NaCl-type ScO by PBEsol with the coupling to phonons → Sommerfeld constant γ 4.19 mJ/(mol K²)
orthorhombic CsAgCl2 by r2SCAN+rVV10 → heat of formation -1.52 eV atom⁻¹
Nb [Im-3m], at 12 GPa by WC → density of electronic states g(E) within roughly 0.2 eV on either side of the Fermi level 1.407 states/eV per atom, average band velocity magnitude at E_F 5.976 10⁵ m/s, Drude ħω_p (rms average over x, y and z) 9.944 eV, bulk resistivity × MFP, directional mean 3.660 10⁻¹⁶ Ω m²; vs observed: Nb (Im-3m) at ambient pressure: plasma energy 7.91 eV (from infrared Drude fit, optical), product of resistivity and mean free path 3.7 10⁻¹⁶ Ω m² (the empirical constant of Goodman and Kuhn)
Si2GeO6 [C2] by DFT (PBE) → low-frequency dielectric constant 5.1
marcasite-type FeSe2 [Pnnm], -1% uniaxial strain along [001] by PET-OMat-S (machine-learned potential) → volume 16.5 Å³/atom; vs observed: unstrained FeSe2 (Pnnm): volume 16.58 Å³/atom (diffraction)
GeNF [Pca21] by the Bethe-Salpeter equation (on r2SCAN's bands) → S_1 exciton binding energy (BSE) 0.456 eV, splitting between the lowest singlet and the lowest bright exciton 0.000 meV, first bright exciton's total oscillator strength 0.44 per nm³, singlet–triplet energy gap ΔE_ST 230.7 meV
Ruddlesden-Popper Ba3Zr2S7 [I4/mmm] by HSE06 hybrid DFT → calculated energy band gap 1.24 eV; vs observed: Ba3Zr2S7 (P42/mnm): band gap 1.28 eV (single crystal, 295 K, photoluminescence peak)
IrPSe [Pmn2_1] by r2SCAN meta-GGA → heat of formation -0.71 eV atom⁻¹
cooperite (PtS), at 16 GPa by PET-MAD-S 1.6 (machine-learned potential) → volume 16.6 Å³/atom; vs observed: PtS (P42/mmc) at ambient pressure: volume 18.36 Å³/atom (diffraction)
YRuAsO [P4/nmm] by r2SCAN meta-GGA → volume 16.3 Å³/atom
LaNiC2(102) slab [Amm2], no spin by r2SCAN meta-GGA → surface energy σ 1.22 J/m2
CaMg2As2 [P-3m1], +0.75% biaxial strain in the (0001) plane by HSE06@PBE → calculated energy band gap 1.87 eV
MnO(OH) [Cm] by r2SCAN+rVV10 → maximum on-site magnetic moment 3.21 μB, μ_0M_s 0.00 T, ferromagnetic stabilization energy relative to the lowest competing magnetic order -59 meV per magnetic atom
K2TlSb [Fm-3m] by r2SCAN+rVV10 → crystallographic density D_x 4.91 g cm⁻³, E_compound − E_competing phases 120 meV/atom, cohesion energy 2.10 eV atom⁻¹
CuScS2 [P1], no spin by r2SCAN meta-GGA → crystallographic density D_x 3.91 g cm⁻³, cohesion energy 4.93 eV atom⁻¹
Lu2HgF6 [Fm-3m] by r2SCAN meta-GGA → crystallographic density D_x 6.83 g cm⁻³, cohesion energy 5.35 eV atom⁻¹
CsInCl3 [Fm-3m] by DFT (PBE) → volume 34.9 Å³/atom
EuTiO3Br [C2/m] by DFT (PBEsol) → Hubbard-I promotion energy of an f electron into empty conduction states 8.4 eV
YPtBi [F-43m] by r2SCAN+rVV10 (remark: only rough, in a semimetal) → intermediate principal plasma energy normalized to the largest 1
MgGeO3 ilmenite by BLYP+D3(BJ) → heat of formation -2.30 eV atom⁻¹; vs observed: MgGeO3 (phase not stated): formation enthalpy -1208.3 kJ/mol (298 K)
LiAgPo [F-43m] by r2SCAN+rVV10 → calculated energy band gap 0.13 eV
rhombohedral GeTe, +2.4% biaxial strain in the (0001) plane by r2SCAN meta-GGA → unit-cell parameter a 4.287 Å, length of lattice vector c 10.76 Å, crystallographic density D_x 5.826 g cm⁻³, ⟨d_NN⟩ 2.851 Å, shortest Te nearest-neighbour distance 2.851 Å, longest Te bond length in the first coordination shell 3.292 Å; vs observed: unstrained GeTe (R3m): a = 4.162, c = 10.672 Å (polycrystal, 295 K, XRD), density 6.2 g/cm³ (approximate)
rock-salt SrS [Fm-3m] by CHGNet 0.3.0 (machine-learned potential) → volume 27.9 Å³/atom; vs observed: volume 27.26 Å³/atom (diffraction)
α-ZnAl2S4 by HSE06 hybrid DFT → calculated minimum direct energy gap 3.46 eV
HgInTeCl3 [P2_1/m] by optB86b-vdW → volume 28.6 Å³/atom
Ag2BiTeI3 [Amm2] by r2SCAN+rVV10 → heat of formation -0.29 eV atom⁻¹
Janus SnSSe [P3m1], +2% biaxial strain in the (0001) plane by PBE+D3(BJ) → K_0 33 GPa
Ac2Ni2I [P-6m2] by r2SCAN+rVV10 → crystallographic density D_x 8.27 g cm⁻³, E_compound − E_competing phases -76 meV/atom, cohesion energy 4.53 eV atom⁻¹, N(E_F) 0.78 per eV per atom
ThCr2Si2-type SrCo2P2(101) slab, 10.6 Å film by DFT (PBEsol) → surface energy σ 1.30 J/m2
sphalerite ZnSe by HSE06 hybrid DFT → calculated energy band gap 2.53 eV; vs observed: band gap 2.58 eV (sphalerite, at Γ)
Ni(ClO2)(SeO4) [P-1] by r2SCAN+U → maximum on-site magnetic moment 1.68 μB, μ_0M_s 0.00 T, ferromagnetic stabilization energy relative to the lowest competing magnetic order -5 meV per magnetic atom
La4O4Se3 [Cm], no spin by r2SCAN+rVV10 → calculated minimum direct energy gap 1.56 eV; vs observed: La4O4Se3 (Amm2): optical gap 1.9 eV (roughly, at an unstated temperature, by diffuse reflectance)